First-principles data

Calculations on CaFeO3 (Pnma) with r²SCAN (remark: the magnetic order is undecided) yield a largest atomic moment of 3.44 μB, a magnetisation of 0.00 T, a size of the spin polarisation at Fermi level of 0.0 % and a lead of parallel spins over the best other order of -2 meV per magnetic atom. As measured, it has an ordered moment of 3.5 μB (for Fe, the larger of two Fe moments, in a spiral model, at 15 K, by neutron diffraction, on a powder). Calculations on BaCuF4 (Cmc21) with HSE yield a theoretical band gap of 4.43 eV. Calculations on Rb₂Y₈Se₉ (R-3m) with r²SCAN yield a net magnetic moment of 0.00 μB/atom. With HSE06@PBE, we obtain for sphalerite (ZnS) (external pressure of 3 GPa) a theoretical smallest direct gap of 3.584 eV. In experiments on ZnS (zincblende, F-43m) at ambient pressure, the band gap is 3.8 eV (direct). With r²SCAN, we obtain for NbAsSe (Immm) a net magnetic moment of 0.00 μB/atom. With r²SCAN, we obtain for ZrVNiB6 (Pmma) a volume of 8.5 Å³/atom. Calculations on stishovite (SiO₂) (P4₂/mnm) (external pressure of 5 GPa) with PBE0@PBE yield a theoretical smallest direct gap of 8.540 eV. Measurements on SiO2 (P42/mnm) at ambient pressure find an optical gap of 8.75 eV (single crystal, 290 K, optical absorption threshold). Calculations on Hg3Ga2S2Br4 (C2/m) with r2SCAN+rVV10 yield a net magnetic moment of 0.00 μB/atom. With GGA-PBE, we obtain for NiSi₃P₄ (I-42m) ((001) biaxial strain, ε = +2%) a theoretical band gap of 0.23 eV. With GGA-PBEsol, we obtain for ordered Mg₀.₇₅Zn₀.₂₅O (Pm-3m) ((001) biaxial strain, ε = -3%) a bulk modulus of 190 GPa. Calculations on MnCN₂ (Pnma) with r2SCAN+rVV10 yield a volume of 12.8 Å³/atom. Calculations on ordered Ta₁.₅Nb₀.₅C (P3m1) with PET-OMat-S (machine-learned potential) (remark: without LO-TO splitting) yield a highest zone-center phonon frequency of 632 cm-1. Calculations on AlBPSb (P3m1) with GGA-PBEsol (remark: doubtful) yield a mean electronic relative permittivity of 10.73 and a long-wavelength refractive index (mean over directions) of 3.275. With GGA-PBEsol, we obtain for W2NbC3 (P-6m2) a resistivity times mean free path, ρλ (in the basal plane) of 11.13 10⁻¹⁶ Ω m², a resistivity times mean free path, ρλ (along c) of 31.39 10⁻¹⁶ Ω m², a Poisson's ratio (Hill average) of 0.244, a longitudinal speed of sound in a polycrystal of 7.139 km/s, a transverse speed of sound in a polycrystal of 4.152 km/s and an elastic Debye temperature of 624.3 K. With the learned potential PET-MAD, at its own relaxed structure and not DFT's, we obtain for ScNbTe₂ (P4mm) a volume in a learned potential, at its own relaxed structure of 25.32 Å³ per atom, a formation energy in a learned potential, at its own relaxed structures of -0.839 eV per atom and an energy above rivals in a learned potential, at its own relaxed structures of 206 meV per atom. Calculations on Cs₂NbVBr₆ (P-3m1) with r2SCAN+U+rVV10 yield a largest atomic moment of 2.61 μB and a magnetisation of 0.22 T. With PET-MAD-S 1.6 (machine-learned potential), we obtain for GaB₂P₃ (P3m1) a volume of 14.3 Å³/atom. Calculations on CrOF (Pca21) with r2SCAN+rVV10 yield a formation energy of -2.71 eV/atom. With GGA-PBEsol, we obtain for MoW₂ (P-3m1) a density of 16.48 g/cm³, a mean distance to the nearest neighbour of 2.724 Å, a lattice constant a of 4.451 Å, a lattice constant c of 2.724 Å and a mean distance from the Mo site to its 8 nearest neighbours of 2.724 Å. Calculations on La₂Yb (I4/mmm) with r²SCAN yield a density of 6.75 g/cm³ and a cohesive energy of 3.29 eV/atom. With r2SCAN+rVV10, we obtain for AcAlF₆ (P4/nmm) a density of 5.21 g/cm³, an energy above competing phases of 165 meV/atom and a cohesive energy of 5.72 eV/atom. With r2SCAN+rVV10, we obtain for KInZrBr₆ (R3) a net magnetic moment of 0.00 μB/atom. Calculations on a two-dimensional crystal of SnMoS₄ (Pmmn) (1L) with PBE+D3(BJ) yield a cleavage energy of 0.46 J/m2. Calculations on a sheet of Sb2Se3 (Pnma) (1 layer) with PBE+D3(BJ) yield a cleavage energy of 0.55 J/m2.